formula; symmetry; system; experiment; method; remark; result
rutile-type silica; -; at a pressure of 8 GPa; "SiO2 (P42/mnm) at ambient pressure: shear modulus = 220 GPa (ultrasonic sound velocities); SiO2 (stishovite (rutile structure), P42/mnm) at ambient pressure: C11 = 453 GPa (298 K), C12 = 211 GPa (298 K); SiO2 (stishovite, P42/mnm) at ambient pressure: Young's modulus = 536.2 GPa"; PBEsol; -; "reciprocal of the direction-averaged inverse hole effective mass 1.197 m0; arithmetic mean of the Voigt and Reuss shear moduli 220.1 GPa; E_Hill 540.7 GPa; c11 465.3 GPa; c12 253.5 GPa"
zinc blende ZnS; F4̄3m; +1% uniaxial deformation along [110]; unstrained ZnS (zincblende, F-43m): hole mass = 0.59 m_e (300 K); r²SCAN; -; "reciprocal of the direction-averaged inverse hole effective mass 0.399 m0; strain energy 0.520 meV atom⁻¹; uniaxial stress (+ tensile, − compressive) 0.926 GPa"
CaO (quicklime); -; +3.6% isotropic strain within the (001) plane; -; PBE; -; "reciprocal of the direction-averaged inverse hole effective mass 0.883 m0; strain energy 21.79 meV atom⁻¹; mean in-plane stress σ∥ (positive = tensile) 6.371 GPa"
monoclinic ordered Hg₀.₅Zn₀.₅S; Cm; -; -; LDA; -; reciprocal of the direction-averaged inverse hole effective mass 0.239 m0
InAlN2; P3m1; -; -; PBEsol; -; reciprocal of the direction-averaged inverse hole effective mass 0.401 m0
MgZnSe2; P63mc; -; -; PBEsol; -; "reciprocal of the direction-averaged inverse hole effective mass 0.328 m0; arithmetic mean of the Voigt and Reuss shear moduli 19.91 GPa; E_Hill 53.33 GPa; c11 83.87 GPa; c12 43.43 GPa"
orthorhombic K₂ZrO₃ (potassium zirconate); Pnma; [001]–[010] shear strain: +6.75%; -; r²SCAN; -; "reciprocal of the direction-averaged inverse hole effective mass 2.454 m0; strain energy 5.029 meV atom⁻¹; shearing stress (τ) 1.335 GPa"
monoclinic YScAlN₃; C2/m; +2.4% uniaxial deformation along [001], cell otherwise fixed; -; PBE; -; "reciprocal of the direction-averaged inverse hole effective mass 0.433 m0; strain energy 3.798 meV atom⁻¹; uniaxial stress (+ tensile, − compressive) 4.125 GPa"
LiNbO3-type zinc metastannate; R3c; +1% uniaxial deformation along [112̄0]; -; PBEsol; -; "reciprocal of the direction-averaged inverse hole effective mass 2.342 m0; strain energy 0.718 meV atom⁻¹; uniaxial stress (+ tensile, − compressive) 2.211 GPa"
Ge3SSeTe; Cm; +2.25% shear strain between [010] and [001]; -; PBE; doubtful; reciprocal of the direction-averaged inverse hole effective mass 0.187 m0
hexagonal NaNbS₂; P6₃/mmc; -0.5% uniaxial deformation along [0001]; -; r²SCAN; -; reciprocal of the direction-averaged inverse hole effective mass 0.614 m0
WMoSeSTe2; P3m1; 2 + 2 superlattice; -; rev-vdW-DF2; doubtful: the gap is so narrow that the bands may be inverted; reciprocal of the direction-averaged inverse hole effective mass 1.233 m0
tetragonal HfSiSe₄; I4₁/amd; -; -; PBE; -; reciprocal of the direction-averaged inverse hole effective mass 0.842 m0
rhombohedral Y₂ScInN₄; R3m; -2.4% isotropic strain within the (112̄0) plane; -; PBEsol; -; "reciprocal of the direction-averaged inverse hole effective mass 0.421 m0; strain energy 18.83 meV atom⁻¹; mean in-plane stress σ∥ (positive = tensile) -9.773 GPa"
brucite-type CdH₂O₂; -; -; -; PBE; doubtful; reciprocal of the direction-averaged inverse hole effective mass 1.139 m0
α-calcium fluoride; -; -0.5% isotropic strain within the (001) plane; -; TPSS; doubtful; reciprocal of the direction-averaged inverse hole effective mass 1.939 m0